Computed values

Sc4CS2 (space group #166) / r²SCAN / theoretical density 3.46 g cm⁻³ / E_compound − E_competing phases 66 meV atom⁻¹ / cohesive energy per atom 5.69 eV/atom / total density of states (TDOS) at EF 0.24 per eV per atom
Nb4Ag2O11 (space group #167) / r²SCAN / electric field gradient Vzz at Ag 1.79 ×10²¹ V/m² / ηQ(Ag) 0.00
UCaS3 (space group #62) / r²SCAN / ΔHf -2.04 eV/atom
Ca3Al5 (space group Cmcm) / r²SCAN / interband contribution to ε2 at 3 eV 14 / interband contribution to ε2 at 5 eV 3.9
BiIn2S4 (space group Imma), electrons / r2SCAN + spin-orbit coupling (remark: The undoped crystal's own electrons and holes change the coefficient by 10 μV/K or more up to 10²¹ per cm³ at 300 K, up to 10²¹ at 600 K and up to 10²¹ at 900 K, and the second set's often at heavier doping and lower temperature too. Those values hang on the overlap, and on giving electrons and holes the same relaxation time. r2SCAN can close a real gap. HSE06 gives these bands no gap) / 600 K Seebeck coefficient when doped to 1e+18 carriers per cubic centimeter -6 μV K⁻¹ / 600 K Seebeck coefficient when doped to 1e+19 carriers per cubic centimeter -6 μV K⁻¹ / 600 K Seebeck coefficient when doped to 1e+20 carriers per cubic centimeter -6 μV K⁻¹ / 600 K Seebeck coefficient when doped to 1e+21 carriers per cubic centimeter -2 μV K⁻¹
In2AuCa3 (space group #123) / r²SCAN (remark: metallic, and in good metals electrons carry most of the heat) / K/μ 1.98 / longitudinal acoustic velocity 3.56 km s⁻¹ / shear sound velocity 1.96 km s⁻¹ / Debye velocity 2.18 km s⁻¹ / Debye temperature 217 K / κph,min 0.47 W/(m·K)
K2CuMnSe4 (space group Fddd) / r2SCAN+rVV10 / magnetic moment at the Cu site -0.14 μ_B / magnetic moment at the Mn site 2.53 μ_B / magnetic moment at the Se site -0.09 μ_B
AgAs2F12 (space group #2) / r2SCAN+rVV10 / pressure shift rate of the highest-frequency vibrational mode 4.0 cm-1/GPa / mode gamma of the highest-energy phonon 0.12 / minimum mode Grüneisen parameter γ_min (ω ≥ 50 cm-1) 0.05 / B0 23 GPa
In2CdSiO6 (space group #146) / r²SCAN / softest optical mode frequency at q = 0 (negative if unstable) 103.4 1/cm / mean clamped-ion dielectric constant 4.196 / mean long-wavelength refractive index 2.049 / extraordinary minus ordinary refractive index -0.056
SrS2 (space group C2/c) / r²SCAN / softest optical mode frequency at q = 0 (negative if unstable) 91.28 1/cm / average κL at 300 K 3.642 W/(m·K) / isotropic average of the lattice thermal conductivity tensor at 300 K in the absence of isotopic disorder 3.659 W/(m·K)
MgBeF4 (space group I41/a) / a hybrid's calculation of manganese's light (HSE06 ΔSCF on r2SCAN+U's structure, scaled to measurement) / Mn²⁺ photoluminescence (PL) energy 2.5 eV
CuScSe2, thin (110)-oriented layer, around 11 Å in thickness, indices relative to the ordered structure's axes, outermost Se exchanged for Te / LDA / ionization energy 5.28 eV